Calculations on NiSn2 in Fm-3m with r²SCAN yield a lattice constant a of 6.231 Å, a density of 8.130 g/cm³, a mean distance to the nearest neighbour of 2.698 Å and a mean distance from Sn to its 4 nearest neighbours of 2.698 Å.
With SCAN, we obtain for cubic GaV4S8 a lattice constant a of 9.682 Å. In the lab, GaV4S8 (F-43m) shows a = 9.661 Å (300 K, X-ray powder diffraction).
With r²SCAN, we obtain for substitutional cobalt on the copper site (site 4 of 5) in Pt6Cu5 in P1 (substitution level 1/15) a lattice constant a of 4.677 Å, a lattice constant b of 5.994 Å, a lattice constant c of 6.014 Å, a mean distance from the doped site to its 12 nearest neighbours of 2.677 Å and a change in volume per atom of 0.118 %.
With HSE, we obtain for Sr2PbO4-type manganese orthogermanate (remark: not the ground state) a lattice constant a of 5.259 Å, a lattice constant b of 9.293 Å, a lattice constant c of 2.957 Å, a density of 5.665 g/cm³, a mean distance to the nearest neighbour of 1.966 Å and a shortest distance between two atoms of 1.862 Å. In the lab, it shows a = 5.257, b = 9.27, c = 2.951 Å (X-ray diffraction, on the paper's own axes) and a density of 5.676 g/cm³ (δ, Sr2PbO4 type, X-ray density, quenched from high pressure, X-ray diffraction).
With HSE06+D3, we obtain for HfTi2SnS8 in P3m1 (at 1 GPa) a lattice constant a of 3.506 Å, a lattice constant c of 23.36 Å, a density of 4.337 g/cm³, a mean distance to the nearest neighbour of 2.472 Å, a shortest distance from Hf to its first shell of neighbours of 2.505 Å and a longest distance from Hf to its first shell of neighbours of 2.506 Å.
Calculations on BaLa2Co in R-3m with GGA-PBEsol yield a lattice constant a of 4.033 Å, a lattice constant c of 29.58 Å, a density of 5.667 g/cm³ and a mean distance to the nearest neighbour of 3.061 Å.
With r²SCAN, we obtain for Hf2ZrCN2 in Fmmm a lattice constant a of 4.581 Å, a lattice constant b of 4.583 Å, a lattice constant c of 13.80 Å, a density of 11.19 g/cm³, a mean distance to the nearest neighbour of 2.273 Å and a mean distance from Hf to its 6 nearest neighbours of 2.286 Å.
Calculations on Sn3Si6C in Imm2 with r²SCAN yield a lattice constant a of 3.907 Å, a lattice constant b of 3.929 Å, a lattice constant c of 28.34 Å, a density of 4.097 g/cm³, a mean distance to the nearest neighbour of 2.344 Å and a shortest distance from Sn to its first shell of neighbours of 2.303 Å.
Calculations on Cr3Ni in Pm-3n with GGA-PBEsol yield a lattice constant a of 4.442 Å, a density of 8.134 g/cm³ and a mean distance to the nearest neighbour of 2.287 Å.
Calculations on MoPd4 in I4/m ((001) in-plane biaxial strain of +1%) with r²SCAN yield a lattice constant a of 6.268 Å, a lattice constant c of 3.797 Å, a density of 11.61 g/cm³, a mean distance to the nearest neighbour of 2.717 Å, a shortest distance from Pd to its first shell of neighbours of 2.716 Å and a longest distance from Pd to its first shell of neighbours of 2.880 Å.
With HSE06+D3, we obtain for CO2 in P42/mnm (at 3 GPa) a lattice constant a of 4.028 Å, a lattice constant c of 4.540 Å, a density of 1.984 g/cm³, a mean distance to the nearest neighbour of 1.160 Å, a shortest distance from O to its first shell of neighbours of 1.160 Å and a longest distance from O to its first shell of neighbours of 1.160 Å. Measurements on CO2 (cubic, Pa-3) at ambient pressure find a density of 1.56 g/cm³ (194 K).
With r²SCAN, we obtain for Hg substituting for Al (site 1 of 2) in Ba2Al3 in P-1 (1 in 18) a lattice constant a of 6.917 Å, a lattice constant b of 6.917 Å, a lattice constant c of 7.778 Å, a mean distance from the doped site to its 4 nearest neighbours of 2.876 Å and a change in volume per atom of 0.148 %.
With r2SCAN+D3(BJ), we obtain for HfZr2S6 in C2/m a lattice constant a of 13.31 Å, a lattice constant b of 3.658 Å, a lattice constant c of 8.627 Å, a density of 4.515 g/cm³, a mean distance to the nearest neighbour of 2.549 Å and a β of the conventional cell of 104.4 °.
Calculations on A15 V3Ir in Pm-3n with GGA-PBE yield a lattice constant a of 4.782 Å. In the lab, V3Ir (Pm-3n) shows a = 4.788 Å (experimental value quoted from ICSD 104591).
Calculations on SrMnSn in P4/nmm with r²SCAN yield a lattice constant a of 4.682 Å, a lattice constant c of 7.692 Å, a density of 5.145 g/cm³, a mean distance to the nearest neighbour of 3.039 Å, a shortest distance from Sn to its first shell of neighbours of 2.846 Å and a longest distance from Sn to its first shell of neighbours of 2.846 Å. Experiment gives SrMnSn (P4/nmm) a = 4.65, c = 7.74 Å (diffraction).
Calculations on substitutional lead on the phosphorus site (3-fold site) in MgP2 in Cmce (substitution level 1/48) with HSE yield a lattice constant a of 7.450 Å, a lattice constant b of 8.381 Å, a lattice constant c of 10.90 Å, a mean distance from the doped site to its 2 nearest neighbours of 2.575 Å and a change in volume per atom of 1.461 %.
With r²SCAN, we obtain for substitutional boron on the carbon site in TaMoC2 in P-3m1 (substitution level 1/18) a lattice constant a of 3.030 Å, a lattice constant c of 5.618 Å, a mean distance from the doped site to its 6 nearest neighbours of 2.277 Å and a change in volume per atom of 0.713 %.
With r²SCAN, we obtain for MgRh4ZnGa2 in P4/mmm (ordered P4/mmm structure with 100% unlike-atom pairs) a lattice constant a of 4.253 Å, a lattice constant c of 6.024 Å, a density of 9.766 g/cm³ and a mean distance to the nearest neighbour of 2.597 Å.
With HSE06+D3, we obtain for CsCl-type cesium iodide a lattice constant a of 4.485 Å. In the lab, it shows a = 4.58 Å (CsCl type, X-ray diffraction).
With r²SCAN, we obtain for BaHgGe in P63/mmc a lattice constant a of 4.703 Å, a lattice constant c of 9.533 Å, a density of 7.467 g/cm³, a mean distance to the nearest neighbour of 3.015 Å and a mean distance from Ba to its 12 nearest neighbours of 3.613 Å.
With r²SCAN, we obtain for Hf4ZrTiN4O6 in Cm (6 GPa) a lattice constant a of 10.27 Å, a lattice constant b of 3.956 Å, a lattice constant c of 10.35 Å, a density of 7.940 g/cm³, a mean distance to the nearest neighbour of 2.034 Å and a shortest distance from N to its first shell of neighbours of 2.022 Å.
With GGA-PBEsol, we obtain for Fe4CoAl2 in R-3m (2 GPa) a lattice constant a of 3.949 Å, a lattice constant c of 17.25 Å, a density of 7.192 g/cm³ and a mean distance to the nearest neighbour of 2.384 Å.
With r²SCAN, we obtain for Ga2Al2P3As in R3m a lattice constant a of 3.901 Å, a lattice constant c of 38.23 Å, a density of 3.572 g/cm³ and a mean distance to the nearest neighbour of 2.377 Å.
Calculations on Ga2AlAs3 in I-4m2 ((001) in-plane biaxial strain of +2%) with r²SCAN yield a lattice constant a of 4.095 Å, a lattice constant c of 16.67 Å, a density of 4.649 g/cm³, a mean distance to the nearest neighbour of 2.472 Å, a shortest distance from As to its first shell of neighbours of 2.470 Å and a longest distance from As to its first shell of neighbours of 2.478 Å.
Calculations on rock-salt lithium hydride with r2SCAN0 yield a lattice constant a of 3.993 Å. As measured, it has a = 4.083 Å (298 K, X-ray diffraction).
Calculations on Ga5PAs4 in Imm2 ((001) in-plane biaxial strain of -1.5%) with r²SCAN yield a lattice constant a of 3.919 Å, a lattice constant b of 19.58 Å, a lattice constant c of 5.689 Å, a density of 5.167 g/cm³, a mean distance to the nearest neighbour of 2.404 Å and a shortest distance from P to its first shell of neighbours of 2.356 Å.
With HSE06+D3, we obtain for germanium tetrafluoride in C2/c ((010) in-plane biaxial strain of +3%) a lattice constant a of 9.469 Å, a lattice constant b of 4.403 Å, a lattice constant c of 8.800 Å, a density of 3.019 g/cm³, a mean distance to the nearest neighbour of 1.690 Å and a shortest distance from F to its first shell of neighbours of 1.690 Å. In the lab, unstrained GeF4 (I-43m) shows a density of 3.148 g/cm³ (solid).
With HSE, we obtain for D024 ZrPd3 in P63/mmc a lattice constant a of 5.631 Å and a lattice constant c of 9.268 Å. When it is measured, a = 5.612, c = 9.235 Å.
With revTPSS, we obtain for δ-NbNi3 a lattice constant a of 4.191 Å, a lattice constant b of 5.048 Å and a lattice constant c of 4.500 Å. Experimentally, NbNi3 (Pmmn) has a = 4.26, b = 5.116, c = 4.565 Å (diffraction, on the paper's own axes).
With HSE06+D3, we obtain for krypton in Fm-3m (3 GPa) a lattice constant a of 5.210 Å, a density of 3.935 g/cm³, a mean distance to the nearest neighbour of 3.684 Å, a shortest distance from Kr to its first shell of neighbours of 3.684 Å, a longest distance from Kr to its first shell of neighbours of 3.684 Å and a change in volume of -35.16 %. As measured, Kr (fcc, Fm-3m) at ambient pressure has a = 5.721 Å (80 K). As measured, Kr (solid, Fm-3m) at ambient pressure has a density of 3.09 g/cm³ (solid, cryogenic).
With GGA-PBEsol, we obtain for Ti5VAlC3 in R3m (+1% axial strain in the [0001] direction) a lattice constant a of 2.999 Å, a lattice constant c of 48.90 Å, a density of 4.620 g/cm³, a mean distance to the nearest neighbour of 2.237 Å, a shortest distance from Ti to its first shell of neighbours of 2.047 Å and a longest distance from Ti to its first shell of neighbours of 2.168 Å.
With r²SCAN, we obtain for Ta3NbO6 in P-1 (-2.4% uniaxial strain along [100]) a lattice constant a of 6.554 Å, a lattice constant b of 6.747 Å, a lattice constant c of 6.756 Å, a density of 8.988 g/cm³, a mean distance to the nearest neighbour of 2.016 Å and a shortest distance from Nb to its first shell of neighbours of 2.103 Å.